r2SCAN predicts that WCo8 in I4/mmm has an E_form of 0.15 eV/atom. PET-MAD-S 1.6 (machine-learned potential) gives Cs3RbNa2BiAs in P3m1 an E_form of -0.48 eV/atom. LDA gives PdPtRu6 in Fm-3m, No. 225 an E_form of 0.14 eV/atom. r2SCAN gives TiTa4Mo in C2/m an E_form of -0.04 eV/atom. r2SCAN predicts that Y2IrCu3Ge4 in P-4m2 has an E_form of -0.55 eV/atom. PBEsol predicts that Mg2CdO3 in C2/c has an E_form of -2.17 eV/atom. GAM gives InCoPdSc in F-43m, No. 216 an E_form of -0.41 eV/atom. r²SCAN+D4 gives kaolinite Al2Si2O9H4 an E_form of -2.45 eV/atom. Experiment gives it a formation enthalpy of -4133 kJ/mol (kaolinite, 298 K). PET-OMAD-S (machine-learned potential) gives BaPd2Al3 in P6/mmm an E_form of -0.59 eV/atom. HSE06 gives half-Heusler NiMgSb an E_form of -0.48 eV/atom. PET-MAD-S 1.6 (machine-learned potential) predicts that Cu3BaSi in R3m, No. 160 (remark: doubtful: the cell isn't fully relaxed) has an E_form of -0.14 eV/atom. r2SCAN gives Nb4CN2 in I4/mmm an E_form of -0.96 eV/atom. r2SCAN predicts that Mn3Hg2S2Te3 in R3m, No. 160 (remark: not the ground state) has an E_form of -0.48 eV/atom. r2SCAN gives V2BC in Cmcm, No. 63 an E_form of -0.72 eV/atom. rVV10 predicts that WPbSSe3 in Pm, No. 6 has an E_form of -0.28 eV/atom. PBEsol gives Ru6Ge2Si in P-6, No. 174 an E_form of -0.08 eV/atom. r²SCAN+U+rVV10 gives WSeF2 in Cmme, No. 67 an E_form of -1.67 eV/atom. r2SCAN gives Ga3Rh2Sc in Cmcm, No. 63 an E_form of -0.72 eV/atom. mBEEF gives AlZr6N in R-3, No. 148 an E_form of -0.57 eV/atom. LDA predicts that SrKGeO3F in P-6m2, No. 187 (remark: doubtful: it includes the strain energy of another functional's geometry) has an E_form of -2.35 eV/atom. r2SCAN predicts that Pb2HgUO8 in Pmmm has an E_form of -1.58 eV/atom. r2SCAN gives Ni4Pt8V3Ta in I222, No. 23 an E_form of -0.48 eV/atom. r2SCAN gives C16 NiZr2 in I4/mcm, No. 140 an E_form of -0.30 eV/atom. Experimentally, it has a formation enthalpy of -112 kJ/mol (powder, calorimetry). PBEsol predicts that Pd5WTe in P4/mmm, No. 123 has an E_form of -0.08 eV/atom. r2SCAN predicts that Pd5IrSc6 in Cmmm, No. 65 has an E_form of -0.95 eV/atom. r2SCAN gives SrLi2GeO2S2 in C2, No. 5 an E_form of -1.90 eV/atom. r2SCAN gives ScCrIr2Sb2 in Pmn21 an E_form of -0.62 eV/atom. r2SCAN predicts that VTiN2 in P4/mmm, No. 123 has an E_form of -1.62 eV/atom. HSE06 predicts that SrCuSeF in P4/nmm (remark: doubtful: it includes the strain energy of another functional's geometry) has an E_form of -2.22 eV/atom. PET-OMat-S (machine-learned potential) gives Sn3PdAgAu7 in Imm2, No. 44 an E_form of -0.12 eV/atom. HSE06+D3 predicts that SnGa2CdP4 in Pc, No. 7 has an E_form of -0.30 eV/atom. r²SCAN+U gives KFe2(PO4)2 in P21/c an E_form of -2.29 eV/atom.